Calculated properties

formula & symmetry & system & functional & remark & result & measured \\
\hline
Mg4Pt4Si3 & C2/c, #15 & - & r²SCAN & - & mean Bader basin volume (Mg) 6.1 Å³; mean Bader basin volume (Pt) 30.0 Å³; mean Bader basin volume (Si) 13.6 Å³ & - \\
AgCdGaTe3 & Cc, #9 & - & r²SCAN+rVV10 & - & magnetic moment 0.00 μB/atom & - \\
NbRe2S2Se4 & P3m1, #156 & - & r²SCAN+D3(BJ) & - & density 7.544 g/cm³; mean distance to the nearest neighbour 2.494 Å; lattice constant a 3.376 Å; lattice constant c 18.85 Å; mean distance from the Re site to its 6 nearest neighbours 2.502 Å & - \\
MoMn2C2 & Cmcm, #63 & - & r²SCAN & - & density 7.11 g/cm³; cohesive energy 5.48 eV/atom; states at Fermi level 0.455 per eV per atom & - \\
TiAuGa & P-6m2, #187 & - & PBEsol & - & density of states within about 0.4 eV of the Fermi level 0.722 states/eV per atom; shear modulus (Hill average) 65.35 GPa; Young's modulus (Hill average) 170.7 GPa; elastic constant C11 270.1 GPa; elastic constant C12 139.8 GPa; elastic constant C13 81.21 GPa & - \\
CaAgP & P-62m, #189 & H at an interstitial site, at the chemical potential limit most favorable to the defect & r²SCAN with HSE06 band edges & - & formation energy with Fermi level in mid gap 1.76 eV & - \\
Ca2PdRh3Ge2P2 & C2, #5 & - & M11-L & - & density of states within about 0.2 eV of the Fermi level 0.532 states/eV per atom & - \\
FeMnNi3 & Cmcm & - & SOGGA & - & density of states within about 0.2 eV of the Fermi level 0.877 states/eV per atom; spin polarisation near the Fermi level -44.27 %; largest spin moment on one atom 3.192 μB & - \\
BiAsS3 & Pnma, #62 & - & HSE06 & - & calculated band gap 1.41 eV & - \\
Na4PdGeO6 & C2, #5 & - & r²SCAN & - & mean Bader charge (Na) 0.86 e; mean Bader charge (Pd) 1.39 e; mean Bader charge (Ge) 2.43 e; mean Bader charge (O) -1.21 e & - \\
Na2GeP2 & Ibam, #72 & - & HSE06 & - & calculated least direct gap 1.73 eV; calculated band gap with spin-orbit coupling 1.46 eV & - \\
YMgAlB6 & Pmma & - & r²SCAN & - & density 3.81 g/cm³; energy above competing phases -4 meV/atom; cohesive energy 5.61 eV/atom; states at Fermi level 0.11 per eV per atom & - \\
Pd6GaSn & P4/mmm & - & r²SCAN & - & states at the Fermi level 0.71 per eV per atom & - \\
Cu4HfTe4 & I-42m, #121 & - & a fit to the RPA's screening (on r²SCAN's bands) & - & inverse range of the screening 1.25 Å⁻¹ & - \\
SrGe4O9 & P321 & - & r²SCAN & - & volume 12.7 Å³/atom & volume = 12.60 Å³/atom (293 K, diffraction) \\
CaBi4Si3O13 & P63 & - & HSE06 & - & calculated least direct gap 4.89 eV; calculated band gap with spin-orbit coupling 4.02 eV; calculated least direct gap with spin-orbit coupling 4.10 eV & - \\
NbV5 & P-3m1, #164 & +2% strain applied along the [0001] axis & HLE17 & - & density of states within about 0.2 eV of the Fermi level 1.974 states/eV per atom & - \\
La5Zn4Ga & P4/mmm, #123 & - & r²SCAN & - & plasma frequency 3.63 eV; rms Fermi velocity 3.77 ×10⁵ m/s; resistivity times mean free path 16.9 ×10⁻¹⁶ Ω m²; lowest plasma frequency 2.99 eV; highest plasma frequency 3.91 eV; resistivity times mean free path along best axis 14.4 ×10⁻¹⁶ Ω m² & - \\
Y2MnCrO6 & P21/c, #14 & - & r²SCAN+U & - & electron effective mass 3.80 m_e & - \\
C2/m AlNbO4(001) on P63/mmc LaSeF(10-10) & - & - & r²SCAN+rVV10 & - & work of separation 0.55 J/m²; shortest distance across 1.81 Å; interface dipole 0.21 eV & - \\
RbLiAc2S4 & Cmcm, #63 & - & r²SCAN+rVV10 & - & electrons per atom (filled shells, Rb 4p) 6.0; band centre from the valence band top (filled shells, Rb 4p) -9.65 eV; electrons per atom (filled shells, Ac 6d) 1.8; electrons per atom (filled shells, Ac 5f) 0.5; band centre from the valence band top (filled shells, Ac 5f) -1.82 eV; electrons per atom (filled shells, S 3p) 4.8 & - \\
Os2HfGe & Fm-3m & - & r²SCAN+rVV10 & - & shear modulus 105 GPa; Young's modulus 278 GPa & - \\
F as an interstitial at the interface of NiSi2(111) on Si(111), type B & - & 1.95×10¹⁴ per cm² & r²SCAN & another sort of site lies lower; an idealized interface; this method failed its lab check & energy relative to the main interface site (as an interstitial, in the interior of Si) 0.76 eV; energy relative to the main interface site (as an interstitial, in the interface) 0.00 eV; energy relative to the main interface site (in place of Si, in the interior of NiSi2) 1.19 eV; energy relative to the main interface site (as an interstitial, in the interior of NiSi2) 2.14 eV & - \\
Rb2AgCl2F2 & I4/mmm & - & r²SCAN & - & unscreened plasma energy of free electrons 1.60 eV; least unscreened plasma energy over polarisations 0.28 eV; lowest plasmon 1.49 eV; interband onset 0.38 eV; width of clear window above plasmon 6.68 eV; sunlight absorbed by an opaque piece 81 % & - \\